At the r²SCAN+rVV10 level, the Pd(001)/SrO-terminated SrTiO3(001) interface (remark: this method failed a lab check: a work of adhesion's change between two substrates) shows a work of separation W_sep of 1.15 J/m², a work of adhesion (limited to the metal's work of cohesion) of 1.15 J/m² and a contact angle θ of 117 °.
According to r²SCAN, AgRh(SO4)2 (space group C2/m, monoclinic) has an average Bader volume per Ag atom of 19.3 Å³, an average Bader volume per Rh atom of 11.7 Å³, an average Bader volume per S atom of 3.7 Å³ and an average Bader volume per O atom of 13.7 Å³.
According to r²SCAN+rVV10, Ho7FeI12 (space group R-3, rhombohedral) has a V/N of 36 Å3/atom. In the lab, it shows a volume of 35.89 Å³/atom (293 K, diffraction).
At the r²SCAN+rVV10 level, RbRuHCl6 (space group P-1) shows a heat of formation of -1.1 eV/atom.
According to r²SCAN, the (001) surface of Sr2Ca2P2O (space group I4/mmm) (ending in Sr over P) has a surface energy per unit area of 0.5 J/m².
At the r²SCAN level, Ti4Sn2C (space group I4/mmm, tetragonal) shows an average Bader volume per Ti atom of 11.4 Å³, an average Bader volume per Sn atom of 31.5 Å³ and an average Bader volume per C atom of 12.9 Å³.
At the r²SCAN+rVV10 level, ML SnS2/Au(100) shows an unrelaxed work of adhesion of 0.719 J/m², a monolayer–substrate separation of 2.40 Å, a work function Φ of the contact of 5.16 eV and a vacuum level change (sheet-covered minus bare surface) of -0.0663 eV.
According to r²SCAN, Ca2PdO4 (120) (space group Pbam, orthorhombic) (a half-occupied layer of Pd termination above O) has a workfunction of 5.0 eV.
According to r²SCAN, InGa2Sn2 (space group I4/mmm, tetragonal) has a CIE L* of 89, an a* value of 0.00, a CIELAB yellow-blue coordinate b* of -1 and a colour coordinate C* (CIELAB) of 1.
At the r²SCAN level, Sr2Zn6Sn3 (space group P-62m) shows a position of the reflectivity dip of 660 nm and a reflectivity at the dip wavelength of 49 %.
At the r²SCAN+rVV10 level, IOF3 (space group P2_12_12_1, orthorhombic) shows a shear modulus of 14.1 GPa, a Young's modulus (Y) of 33.7 GPa, a Poisson's coefficient ν of 0.19, a ρ_calc of 4.48 g/cm3, a bulk modulus B of 17.8 GPa and a Ranganathan–Ostoja-Starzewski anisotropy index of 0.95.
According to r²SCAN with spin–orbit coupling, conduction electrons in SrSc2S4 (space group Pnma, orthorhombic) has a Seebeck coefficient α for a doping density of 1e+18/cm³ at 300 K of -461 μV K⁻¹, a Seebeck coefficient α for a doping density of 1e+19/cm³ at 300 K of -267 μV K⁻¹, a Seebeck coefficient α for a doping density of 1e+20/cm³ at 300 K of -102 μV K⁻¹ and a Seebeck coefficient α for a doping density of 1e+21/cm³ at 300 K of -34 μV K⁻¹.
At the r²SCAN level, SrNiSn (space group P2_1/c, monoclinic) shows a net spin moment of 0.0 μB per atom.
At the GGA-PBEsol level, BaSrHfS4 (space group Cmmm) shows a V/N of 26 Å3/atom.
At the r²SCAN level, Co3Pt5 (space group Cmmm) shows a DOS at EF with SOC of 0.81 per eV per atom and an atomisation energy per atom including spin-orbit effects of 5.06 eV/atom.
At the r²SCAN level, AgSc5S8 (space group F-43m, cubic) shows a largest longitudinal piezoelectric stress constant of 0.09 C/m², a max. longitudinal piezo coefficient d of 1.6 pC/N, a maximum shear piezoelectric coefficient d of 2.7 pC/N, an absolute hydrostatic piezoelectric constant dh of 0.0 pC/N, a highest longitudinal piezoelectric coefficient g of 12.8 mV m/N and a highest electromechanical coupling constant K² (thickness mode) of 0.1 %.
According to r²SCANh, Na2Te2O7 (space group Imma) has a static εr of 11.
According to r²SCAN+rVV10, MoZn4In8Sn3Sb15O (space group Pm, monoclinic) (remark: the magnetic order is undecided) has a net spin moment of 0.0 μB per atom.
At the PET-MAD-S 1.6 (machine-learned potential) level, Nb2S3 (space group P2_1/m, monoclinic) shows a modulus of rigidity (Hill average) of 40.98 GPa, a polycrystalline Young's modulus (Hill) of 106.3 GPa, a largest normal-mode wavenumber at the simulation cell's Brillouin-zone center of 408.9 1/cm, a Poisson's ratio (Hill) of 0.297, a polycrystalline longitudinal sound velocity of 5.252 km s⁻¹ and a polycrystalline transverse sound velocity of 2.823 km s⁻¹.
According to r²SCAN, Pr2Pt3Si5 (space group Ibam) has a bulk elastic modulus of 147 GPa.
At the r²SCAN level, ScGeSe (space group P4/nmm, tetragonal) shows an average imaginary part of the interband relative permittivity (800–2500 nm) of 12.
According to r²SCAN+rVV10, K3AgSn3Se8 (space group P4/nbm) has a K 3p electron count per atom (filled states) of 6.0, a potassium 3p band centre (filled states only, valence band top at zero) of -13.31 eV, an Ag 4d electron count per atom (filled states) of 9.9, a silver 4d band centre (filled states only, valence band top at zero) of -2.79 eV, a Sn 5s electron count per atom (filled states) of 1.3 and a tin 5s band centre (filled states only, valence band top at zero) of -7.90 eV.
According to r²SCAN, CdGeN2 (space group R-3m) has a lowest zone-centre optic mode frequency (negative when imaginary) of 84.06 1/cm.
At the r²SCAN level, LaZnGa3 (space group I4mm, tetragonal) shows a heat of formation of -0.6 eV/atom.
At the r²SCAN level, VSbO4 (space group Pnna, orthorhombic) (remark: elastically unstable) shows an elastic modulus c11 of 156 GPa, an elastic modulus c12 of 41.6 GPa, an elastic modulus c13 of 32.6 GPa, an elastic modulus c22 of 197 GPa, an elastic modulus c23 of 58.0 GPa and an elastic modulus c33 of 124 GPa.
According to r²SCAN+U, perovskite ErMnO3 has an upper limit of the phonon spectrum of 670 1/cm, a frequency of the highest longitudinal optical (LO) mode at the Γ point of 670 1/cm, a first moment of the normalized phonon density of states of 339 1/cm, an equivalent Debye temperature for the first phonon frequency moment of 651 K, a maximum phonon gap width Δω_max of 0 1/cm and a vibrational zero-point energy of 63.1 meV/atom.
At the r²SCAN with spin–orbit coupling level, electrons in AgZnVO4 (space group I-4) shows a Seebeck coefficient α for a doping density of 1e+18/cm³ at 600 K of -652 μV K⁻¹, a Seebeck coefficient α for a doping density of 1e+19/cm³ at 600 K of -454 μV K⁻¹, a Seebeck coefficient α for a doping density of 1e+20/cm³ at 600 K of -262 μV K⁻¹ and a Seebeck coefficient α for a doping density of 1e+21/cm³ at 600 K of -109 μV K⁻¹.
According to r²SCAN, Pd2GaAl2 (space group P-3m1) has a worst-axis ρ0λ of 22.0 ×10⁻¹⁶ Ω m².
At the ωB97X level, Y2O2Se (space group P-3m1) (-1% uniaxial strain along [11-20]) shows a calculated lowest direct bandgap of 7.843 eV.
At the HSE level, Hf2GeN (space group P6_3/mmc, hexagonal) ((0001)-plane biaxial strain: -2.4%) shows a calculated band gap of 0.0 eV.
According to r²SCAN, BaBeH4 (space group P4_2/nmc, tetragonal) has an average Bader volume per Ba atom of 26.6 Å³, an average Bader volume per Be atom of 2.2 Å³ and an average Bader volume per H atom of 12.1 Å³.
At the GGA-PBEsol level, Y6Cu4AgAu (space group I4/mmm, tetragonal) shows a bulk elastic modulus of 81 GPa.